Computed values

| Crystal | Symmetry | System | expt. | Theory | Volume [Å³ per atom] |
|---|---|---|---|---|---|
| C20 Cl14 N4 | P-1, No. 2 | at 3 gigapascals | - | rVV10 | 14.6 |
| Co3 Fe2 Mn1 | P2/m, No. 10 | - | - | PBEsol | 10.1 |
| Be1 Mn1 Se2 | I-42d, No. 122 | - | - | r²SCAN | 20.7 |
| Br4 O1 Re1 Tl1 | C2/m, No. 12 | - | - | r2SCAN+rVV10 | 25.8 |
| MnFeB4 | Cmmm | - | - | r²SCAN | 8.3 |
| Fe1 Ge1 Mn2 | F-43m, No. 216 | - | - | r²SCAN | 12.9 |
| MgPtGe | F-43m | - | - | r²SCAN | 18.4 |
| Al1 As2 Ca3 Na1 Se2 | C2/c, No. 15 | - | - | r2SCAN+rVV10 | 24.3 |
| Ni3 Sb2 Te2 | Cm, No. 8 | - | - | r2SCAN+rVV10 | 19.6 |
| Fe3 Ir1 | Fm-3m, No. 225 | - | - | r²SCAN | 12.7 |
| Al3 Mo1 Sc2 | R-3m, No. 166 | - | - | AM05 | 17.7 |
| CaBrCl | Cmmm | - | - | PET-MAD-S 1.6 (machine-learned potential) | 31.0 |
| wurtz-stannite Cu2CdSiSe4 | - | +2% uniaxial strain parallel to [100] | - | PBEsol | 22.0 |
| Ca1 Ge1 Mg1 | P63mc, No. 186 | - | - | PBEsol | 22.7 |
| PdInGa5 | P4/mmm | - | - | r²SCAN | 19.1 |
| C5 Sn3 | P-43m, No. 215 | - | - | SCAN | 12.9 |
| C1 N2 Zr6 | P-31m, No. 162 | - | - | r²SCAN | 16.7 |
| Ta4GaTe4S4 | F-43m | - | - | PET-MAD-S 1.6 (machine-learned potential) | 25.2 |
| Bi2 Ca1 Hg2 Na2 | R-3m, No. 166 | -1% equibiaxial strain in (0001) | - | HSE06 | 29.9 |
| Ga2 In4 S1 Se5 | P3m1, No. 156 | at 2 gigapascals | - | HSE06+D3 | 25.8 |
| SrCaFeN2 | C2/m | -0.75% uniaxial strain along [100] | - | r²SCAN | 17.7 |
| Cs1 F7 Rh2 | C2/c, No. 15 | - | - | r²SCAN | 14.8 |
| layered perovskite distrontium ruthenate | - | - | volume 13.60 Å³/atom (diffraction) | r²SCAN | 13.7 |
| Ba4 Hg3 In1 | I4/mmm, No. 139 | - | - | r²SCAN | 36.9 |